{"formula": "Zn11Ir2 (I-43m, 52 atoms per cell, diffraction)", "source": "measured", "unit cell volume [Å³]": 755.4}
{"formula": "UIr3 (Pm-3m, 4 atoms per cell, X-ray powder diffraction)", "source": "measured", "unit cell volume [Å³]": 65.79}
{"formula": "GeNiPd (PbFCl type, P4/nmm, Z = 2, X-ray diffraction)", "source": "measured", "unit cell volume [Å³]": 81.06}
{"formula": "NdP (NaCl type, Fm-3m, 8 atoms per cell)", "source": "measured", "unit cell volume [Å³]": 197.7}
{"formula": "BAsO4 (I-4, 12 atoms per cell, diffraction)", "source": "measured", "unit cell volume [Å³]": 135.1}
{"formula": "C3H9B5O (P-1, 72 atoms per cell, 293 K, diffraction)", "source": "measured", "unit cell volume [Å³]": 667.3}
{"formula": "La2CuO4 (tetragonal K2NiF4 type, I4/mmm, 14 atoms per cell)", "source": "measured", "unit cell volume [Å³]": 186.9}
{"formula": "SbOF (Pnma, Z = 4, diffraction)", "source": "measured", "unit cell volume [Å³]": 199.4}